- Fr2AgPuBr6 in Fm-3m: r²SCAN+U net magnetic moment μ 0.50 Bohr magnetons per atom
- CoTaO3 in R-3: r²SCAN net magnetic moment μ 0.40 Bohr magnetons per atom
- Fe3S4 in R-3m, no. 166: rVV10 (remark: doubtful) net magnetic moment μ 0.29 Bohr magnetons per atom [expt.: Fe3S4 (Fd-3m): net moment = 0.534 μB/atom (at 5 K, from the saturation magnetisation, on a powder of microcrystals)]
- PdOsO4 in Cmmm, no. 65: r²SCAN net magnetic moment μ 0.00 Bohr magnetons per atom
- Fe3Al2Si in P-3m1, no. 164: LDA (VWN) net magnetic moment μ 0.00 Bohr magnetons per atom
- MnRuRh4 in P4/mmm, no. 123: r²SCAN net magnetic moment μ 0.00 Bohr magnetons per atom
- ScTe2 in C2/m, no. 12: r²SCAN net magnetic moment μ 0.00 Bohr magnetons per atom
- CrO2 in Pnma: r²SCAN+U net magnetic moment μ 0.67 Bohr magnetons per atom [expt.: CrO2 (rutile, P42/mnm): saturation moment per atom = 0.6667 μB (powder, 10 K, magnetometry)]
- ZrCoSi in P-62m, no. 189: GGA-PBEsol net magnetic moment μ 0.00 Bohr magnetons per atom
- CsFeTi2O6 in C2/c, no. 15: r²SCAN+U net magnetic moment μ 0.00 Bohr magnetons per atom
- TaFe2Rh in I4/mmm, no. 139, at the lattice parameters of CrFe2Rh: BEEF-vdW net magnetic moment μ 0.99 Bohr magnetons per atom
- Y2ScN3 in Pnma: r²SCAN net magnetic moment μ 0.00 Bohr magnetons per atom
- La2MnN3 in Immm: r²SCAN net magnetic moment μ 0.00 Bohr magnetons per atom
- Li3MgB6C6 in P312, no. 149: r²SCAN net magnetic moment μ 0.00 Bohr magnetons per atom
- Co2Ag2Ir3 in Cm, no. 8, +0.8% equibiaxial strain in (001): r²SCAN net magnetic moment μ 0.82 Bohr magnetons per atom
- Cd2SeS in Pna21: r²SCAN+rVV10 net magnetic moment μ 0.00 Bohr magnetons per atom
- TaSn in Pmma: r²SCAN net magnetic moment μ 0.00 Bohr magnetons per atom
- Cu3WO6 in Pa-3, no. 205: r²SCAN net magnetic moment μ 0.00 Bohr magnetons per atom
- Tl3Ac2UTe6 in C2/m, no. 12: r²SCAN+rVV10 net magnetic moment μ 0.00 Bohr magnetons per atom
- inverse spinel FeGa2O4 in Imma, no. 74: r²SCAN+U net magnetic moment μ 0.00 Bohr magnetons per atom
- LaV(PO4)2 in C2/m, no. 12: r²SCAN+U net magnetic moment μ 0.00 Bohr magnetons per atom
- VS in P63/mmc, no. 194: r²SCAN net magnetic moment μ 0.00 Bohr magnetons per atom
- Hf2Pb2N in P-3m1, no. 164: r²SCAN net magnetic moment μ 0.00 Bohr magnetons per atom
- Ca3Hg in Pnma, no. 62: r²SCAN (remark: the magnetic order is undecided) net magnetic moment μ 0.01 Bohr magnetons per atom
- SrFeBi2O6 in R3, no. 146, moments aligned in the same direction: sX-LDA net magnetic moment μ 0.40 Bohr magnetons per atom
- PuRu2Si2 in I4/mmm, no. 139, (100)-oriented surface, 8.2 Å thick layer: GGA-PBEsol net magnetic moment μ 1.02 Bohr magnetons per atom
- CsAgFeCl6 in C2: r²SCAN+U+rVV10 net magnetic moment μ 0.00 Bohr magnetons per atom
- ScHf2Fe9 in R-3m, no. 166, uniaxially strained by -4.5% along [0001]: GGA-PBEsol (remark: doubtful) net magnetic moment μ 1.03 Bohr magnetons per atom
- AuSbS3 in P-1, no. 2: r²SCAN+rVV10 net magnetic moment μ 0.00 Bohr magnetons per atom
- Ag2SiAs2 in I-42d, no. 122: r²SCAN+rVV10 net magnetic moment μ 0.00 Bohr magnetons per atom
- Th2S3 in Pnma, no. 62: r²SCAN (remark: the magnetic order is undecided) net magnetic moment μ 0.06 Bohr magnetons per atom
- Zr3Bi2Sb in Cmcm, no. 63: r²SCAN+rVV10 net magnetic moment μ 0.00 Bohr magnetons per atom